[RS-DDH] InAlP2 [R3m]: calculated minimum direct band gap = 2.210 eV; vs measured: Al0.5In0.5P (alloy, F-43m): smallest direct gap 2.61 eV (film, 6e+17 carriers per cm³, p-type cladding layer in laser structure, photoreflectance)
[r2SCAN+rVV10] rhombohedral HI2Pr [#160] (remark: 4f levels left out): energy above hull (E_hull) = 0.0 meV/atom, mass per unit volume = 5.66 g/cm^3, formation energy with SOC = -1.427 eV per atom
[rev-vdW-DF2] AlB2-type HfB2 [P6/mmm]: lowest zone-centre optic mode frequency (negative when imaginary) = 437.2 1/cm
[r2SCAN meta-GGA] orthorhombic NiScZn [#63]: elastic stiffness constant C11 = 190 GPa, elastic stiffness constant C12 = 88.2 GPa, elastic stiffness constant C13 = 90.6 GPa, elastic stiffness constant C22 = 161 GPa, elastic stiffness constant C23 = 75.7 GPa, elastic stiffness constant C33 = 184 GPa
[r2SCAN meta-GGA] La3In2Ga4 [C2/m] (remark: metallic, and in good metals electrons carry most of the heat): bulk-to-shear modulus ratio = 1.37, longitudinal wave speed cL = 4.41 km s⁻¹, shear-wave speed cs = 2.68 km s⁻¹, mean acoustic wave velocity = 2.97 km s⁻¹, TD = 298 K, minimum lattice thermal conductivity κ_min = 0.62 W/m·K
[r2SCAN meta-GGA] monoclinic bismuth niobate [#15] (remark: without LO-TO splitting): maximum zone-center phonon frequency (no LO-TO splitting) = 759 1/cm; vs measured: BiNbO4 (Pnna): highest zone-centre phonon 894 cm⁻¹ (powder, Raman scattering at room temperature)
[HSE06 hybrid DFT] Pb2CrO5 [C2/m]: atomic volume = 17 Å³ per atom; vs measured: volume 16.03 Å³/atom (diffraction)
[r2SCAN meta-GGA] monoclinic Pt2Si4Sr3 [#12]: elastic stiffness constant C44 = 45.9 GPa, elastic stiffness constant C55 = 63.5 GPa, elastic stiffness constant C66 = 43.3 GPa, elastic stiffness constant C15 = -10.1 GPa, elastic stiffness constant C25 = -20.0 GPa, elastic stiffness constant C35 = -28.2 GPa
[r2SCAN meta-GGA] orthorhombic IrScZn2 [#59]: L* (CIELAB colour) = 77, CIELAB a* (+ red, − green) = -3, b* value = -2, chroma in the CIE L*a*b* colour space = 3
[DFT-LDA] tetragonal ordered MgSe0.5Te0.5 [#123] (remark: doubtful: it includes the strain energy of another functional's geometry): relative energy vs. the P3m1 polymorph = 7.45 meV/atom
[r2SCAN+rVV10] monoclinic CH8GaN [#15]: energy offset between the first and second valence bands = 0.00 eV
[r2SCAN+rVV10 with HSE06 band edges] R3m InSe(0001) on I-42d AgInS2(101): valence band step from the substrate to the film = 0.402 eV, conduction band step from the substrate to the film = 0.0723 eV
[r2SCAN+U] monoclinic EuMnOTe2 [#12]: mean local plus induced spin moment per Eu atom = 6.81 μ_B
[HSE06 + SOC] cubic titanium(IV) pyrophosphate [#205], p-type conduction (remark: The holes are so heavy that they may hop rather than move in bands, which the calculation assumes): S at carrier concentration 1e+18 cm⁻³ and T = 900 K = 869 uV/K, S at carrier concentration 1e+19 cm⁻³ and T = 900 K = 671 uV/K, S at carrier concentration 1e+20 cm⁻³ and T = 900 K = 472 uV/K, S at carrier concentration 1e+21 cm⁻³ and T = 900 K = 274 uV/K
[r2SCAN meta-GGA] CmO2 [Fm-3m]: occupation number n_6d per Cm atom = 1.3, occupied Cm 6d band center relative to the Fermi level = -3.57 eV, occupation number n_5f per Cm atom = 6.9, occupied Cm 5f band center relative to the Fermi level = -1.95 eV, number of 2p electrons per oxygen atom in filled states = 4.7, centroid of the occupied O 2p PDOS (EF = 0) = -2.78 eV
[r2SCAN meta-GGA] orthorhombic Cu2La2Sn3 [#63]: L* (CIELAB colour) = 77, CIELAB a* (+ red, − green) = 2, b* value = 1, chroma in the CIE L*a*b* colour space = 2
[r2SCAN+rVV10] tetragonal Au3Ba2Sb4Zn [#115], 121Sb Mössbauer effect: site-averaged isomer shift δIS (rel. to InSb) = -0.51 mm/s
[r2SCAN meta-GGA] orthorhombic Ga3Rh3Ti3VW2 [#44] (remark: not the ground state): formation enthalpy = -0.4 eV per atom
[r2SCAN+rVV10] amorphous Al50Ti50 oxide (remark: a learned potential made the glass): harmonic specific heat at 500 K = 0.896 J/(g K), harmonic specific heat at 600 K = 0.937 J/(g K)
[r2SCAN+U] monoclinic CuF6KNi [#10]: atomic volume = 13 Å³ per atom
[HSE06+D3(BJ)] rhombohedral GaIn3Se2Te2 [#160], applied [1-100]–[11-20] shear of +1.5%: calculated minimum direct band gap = 0.522 eV, energy difference ΔE with respect to the unstrained lattice = 0.514 meV/atom, shearing stress = 0.370 GPa
[r2SCAN+rVV10] Cd2ZnSe2S [Cmc21]: energy above hull (E_hull) = 22 meV/atom, crystal binding energy relative to isolated atoms = 2.92 eV per atom, mass per unit volume = 5.31 g/cm^3
[r2SCAN meta-GGA] Sr2YGaS5 [Cmc21]: bulk-to-shear modulus ratio = 1.81, longitudinal wave speed cL = 4.73 km s⁻¹, shear-wave speed cs = 2.67 km s⁻¹, mean acoustic wave velocity = 2.97 km s⁻¹, TD = 306 K, minimum lattice thermal conductivity κ_min = 0.67 W/m·K
[HSE06 + SOC] trigonal CoTaTe2 [#156], p-type conduction: maximum S²σ/τ at 300 K = 9.0 ×10¹⁰ W/(m K² s), maximum S²σ/τ at 600 K = 22 ×10¹⁰ W/(m K² s), maximum S²σ/τ at 900 K = 33 ×10¹⁰ W/(m K² s)